DFT results

Na6CS (Pmmm), at 1.5 GPa; LDA; density of states within about 0.2 eV of the Fermi level 0.299 states/eV per atom
face-centered cubic Ir, (001) in-plane biaxial strain of +3%; r2SCAN; density of states within about 0.2 eV of the Fermi level 0.940 states/eV per atom; mean Fermi velocity 7.735 10⁵ m/s; Drude plasma energy (mean over directions) 10.41 eV; Drude plasma energy (in the basal plane) 10.53 eV; Drude plasma energy (along c) 10.16 eV; resistivity times mean free path, ρλ (mean over directions) 3.809 10⁻¹⁶ Ω m²; vs measured: Ir (Fm-3m): product of resistivity and mean free path 3.8 10⁻¹⁶ Ω m² (film, 295 K, by Fuchs' model, Fuchs-Sondheimer fit of resistivity against thickness)
LaMn3Si2 (lanthanum manganese silicide) (P6/mmm, #191); PBEsol (remark: doubtful); density of states within about 0.2 eV of the Fermi level 0.935 states/eV per atom
AgAuSn intermetallic (R3m, #160); r2SCAN; density of states within about 0.2 eV of the Fermi level 0.309 states/eV per atom; mean Fermi velocity 9.445 10⁵ m/s
CSi7 (P3m1, #156); PBEsol; density of states within about 0.2 eV of the Fermi level 0.117 states/eV per atom; shear modulus (Hill average) 58.79 GPa; Young's modulus (Hill average) 147.8 GPa; elastic constant C11 168.0 GPa; elastic constant C12 63.97 GPa; elastic constant C13 49.09 GPa
TaMo2 (I4/mmm); PBE; density of states within about 0.2 eV of the Fermi level 0.438 states/eV per atom; mean Fermi velocity 7.686 10⁵ m/s
Ca2Pd2Mg intermetallic (Immm, #71); LDA; density of states within about 0.2 eV of the Fermi level 0.414 states/eV per atom
Pt5AlP (platinum aluminum phosphide) (P4/mmm, #123); r2SCAN; density of states within about 0.2 eV of the Fermi level 0.131 states/eV per atom
VZn3 intermetallic (Pm-3m, #221); PBEsol; density of states within about 0.2 eV of the Fermi level 0.480 states/eV per atom; mean Fermi velocity 3.709 10⁵ m/s; shear modulus (Hill average) 75.04 GPa; Young's modulus (Hill average) 189.9 GPa; elastic constant C11 201.1 GPa; elastic constant C12 101.6 GPa
Nb4Al2CN (P-3m1); r2SCAN; density of states within about 0.2 eV of the Fermi level 0.309 states/eV per atom; shear modulus (Hill average) 118.3 GPa; Young's modulus (Hill average) 295.7 GPa; elastic constant C11 330.4 GPa; elastic constant C12 127.8 GPa; elastic constant C13 130.3 GPa
TiNbMoAl intermetallic (F-43m, #216), in the TiNbMoRu lattice; r2SCAN (remark: doubtful); density of states within about 0.2 eV of the Fermi level 0.270 states/eV per atom
alpha-NiS (P63/mmc), at 15 GPa; PBE; density of states within about 0.2 eV of the Fermi level 0.588 states/eV per atom; mean Fermi velocity 3.693 10⁵ m/s; Drude plasma energy (mean over directions) 4.627 eV; Drude plasma energy (in the basal plane) 4.003 eV; Drude plasma energy (along c) 5.673 eV; resistivity times mean free path, ρλ (mean over directions) 11.03 10⁻¹⁶ Ω m²